With r2SCAN, we obtain for AgAu2Ge2Si3P6 in I-42m a ΔHf of -0.2 eV atom⁻¹. Calculations on L10 CoPt in P4/mmm (-2.25% biaxial strain in the (001) plane) with MEAM (force field) yield a total energy per atom referenced to zero strain of 14.36 meV atom⁻¹ and an average in-plane normal stress (+ tensile, − compressive) of -7.835 GPa. With r²SCAN+rVV10, we obtain for CuInF6 in C2/m a mean atomic volume of 12 Å3/atom. Calculations on BaSnO3 in No. 63 with PBEsol (remark: without LO-TO splitting) yield a highest phonon wavenumber at q = 0 (without LO–TO splitting) of 626 1/cm. Experimentally, BaSnO3 (cubic perovskite, Pm-3m) has a highest zone-centre phonon of 723 cm⁻¹ (single crystal, LO3 mode, flux-grown, far-IR spectroscopy). With LDA, we obtain for CuHg2InTe4 in No. 8 a mean atomic volume of 31 Å3/atom. With MACE-MPA-0 (machine-learned potential), we obtain for bismuth at the tin position (Bi_{Sn}) (site 2 of 2) in SnGe5 in No. 1 (on 1 of 6 sublattice sites) a ΔE_sub of 0.6 eV. Calculations on C7H5FO3 in No. 14 with r²SCAN+rVV10 yield an energy above the convex hull of 215 meV atom⁻¹, an energy of cohesion of 5.23 eV atom⁻¹ and a calculated density of 1.76 g/cm^3. Calculations on SrRh2Ge2 in I4/mmm with r²SCAN + SOC (remark: The undoped crystal's own electrons and holes change the coefficient by 10 μV/K or more up to 10²¹ per cm³ at 300 K, up to 10²¹ at 600 K and up to 10²¹ at 900 K, and the second set's often at heavier doping and lower temperature too. Those values, of which some even have their sign reversed, hang on the overlap, and on giving electrons and holes the same relaxation time) yield a ratio of electrical conductivity to relaxation time at room temperature without doping of 340 ×10¹⁸ per Ω m s, a ratio of electrical conductivity to relaxation time at 600 K without doping of 330 ×10¹⁸ per Ω m s and a ratio of electrical conductivity to relaxation time at 900 K without doping of 330 ×10¹⁸ per Ω m s. With r2SCAN, we obtain for Li6WN4 in No. 137 a mean atomic volume of 10 Å3/atom. With r²SCAN+rVV10, we obtain for Pd3Ag5 in R-3m a ΔHf of -0.1 eV atom⁻¹. With AM05, under hydrostatic pressure, we obtain for chalcopyrite-type ZnGeP2 a B0 of 81 GPa. As measured, ZnGeP2 (I-42d) has a bulk modulus of 79 GPa (energy-dispersive x-ray diffraction in a diamond anvil cell). With r²SCAN+rVV10, we obtain for RbRuCl6 in R-3m a modulus of the ruthenium nuclear quadrupole coupling e²Qq/h of 13.8 MHz, a highest zero-field quadrupole resonance frequency of the Ru nuclei of 4.13 MHz, a Vzz at the Cl nucleus of 18.9 ×10²¹ V/m², an asymmetry parameter η of the Cl EFG tensor of 0.04, a modulus of the chlorine nuclear quadrupole coupling e²Qq/h of 37.3 MHz and a highest zero-field quadrupole resonance frequency of the Cl nuclei of 18.7 MHz.